Calculated properties

Ba3Th2ZrAs6 [C2/m]; HSE06 hybrid DFT; computed bandgap energy: 0.28 eV
zinc silicon nitride [R-3m, #166], uniaxially strained by +1% along [11-20], zero transverse strain; rMS-RPBEl; computed bandgap energy: 2.37 eV
CsLaCdS3 [Cmcm]; HSE06 hybrid DFT; computed bandgap energy: 3.64 eV
lead bromochloride [Pnma, #62]; HSE06 hybrid DFT; computed bandgap energy: 4.35 eV
LiSrSi2 [Pnma, #62]; r2SCAN meta-GGA; computed bandgap energy: 0.00 eV
K2NpTa3O12 [R-3m, #166]; r2SCAN meta-GGA; computed bandgap energy: 0.95 eV
Zr2TaMn3 [P4/mmm, #123], +0.8% strain applied along the [001] axis; DFT (PBEsol); computed bandgap energy: 0.00 eV
MoIn4 [Im-3m, #229]; TM; computed bandgap energy: 0.00 eV
NH4Mo5S10·2NH3 [Pm, #6]; rev-vdW-DF2; computed bandgap energy: 0.00 eV
manganese(II) iodide [C2/m, #12]; HSE06+D3(BJ); computed bandgap energy: 3.36 eV [measured: MnI2 (P-3m1): band gap 4.4 eV (film, 1 layer, scanning tunnelling microscopy and spectroscopy)]
MnNbO4 [P2/c, #13]; HSE06 hybrid DFT; computed bandgap energy: 2.05 eV
lutetium tungstate [Pbcn, #60]; r2SCANh; computed bandgap energy: 6.05 eV
GeNb3C3Sn [R3m, #160]; HSE06 hybrid DFT; computed bandgap energy: 0.00 eV
KAcFeH6 [P3m1]; HSE06 hybrid DFT; computed bandgap energy: 3.43 eV
SrRuF6 [P-1]; r2SCAN meta-GGA; computed bandgap energy: 0.58 eV
SrMg2N2 [P-3m1, #164]; HSEsol; computed bandgap energy: 2.86 eV
TeS2 [P-3m1], +3% biaxial strain in the (0001) plane; r2SCAN+D3(BJ); computed bandgap energy: 0.00 eV
Ac2WN4 [C2/m, #12]; r2SCAN meta-GGA; computed bandgap energy: 2.09 eV
Bi2Pd2O2Te [I4mm]; HSE06 hybrid DFT; computed bandgap energy: 0.00 eV
HfIrSb [P-42m, #111]; HSE12s; computed bandgap energy: 0.00 eV
tricalcium disilicate [Ima2, #46]; HSE06 hybrid DFT; computed bandgap energy: 6.43 eV
PdNi2AgIn6 [Pm, #6]; DFT-LDA; computed bandgap energy: 0.00 eV
LaTi0.375Ga0.625O3 [Pnma, #62], random substitutional alloy; HSE06 hybrid DFT; computed bandgap energy: 2.39 eV
C15H22AlNO [P-1, #2]; HSE06 hybrid DFT; computed bandgap energy: 4.08 eV
KLiSeO4 [Imm2, #44], Imm2 ordered phase; HSE06 hybrid DFT (remark: doubtful: a missing or small moment may come from starting with too little spin, or none); computed bandgap energy: 0.00 eV
Zr2Sc4FeAs2 [Amm2, #38]; DFT (PBEsol); computed bandgap energy: 0.00 eV
ordered Zr0.5Ti0.5O2 [C2, #5], -3% (001) biaxial strain; HSE06 hybrid DFT; computed bandgap energy: 3.98 eV [measured: unstrained Zr0.5Ti0.5O2 (alloy, Pbcn): band gap 3.65 eV (diffuse reflectance at room temperature)]
CdZn5S4Te2 [P3m1]; SCAN; computed bandgap energy: 0.53 eV
α-magnesium sesquicarbide, -3.6% (001) biaxial strain; r2SCAN meta-GGA; computed bandgap energy: 2.37 eV
CuGa3As2Te2 [P-4m2, #115]; HSEsol; computed bandgap energy: 0.93 eV
Bi6Cu3S10I [Pnma, #62]; r2SCAN0; computed bandgap energy: 2.23 eV
BaWAs3 [C2/m, #12], under 4.5 GPa pressure; HSE06 hybrid DFT; computed bandgap energy: 0.00 eV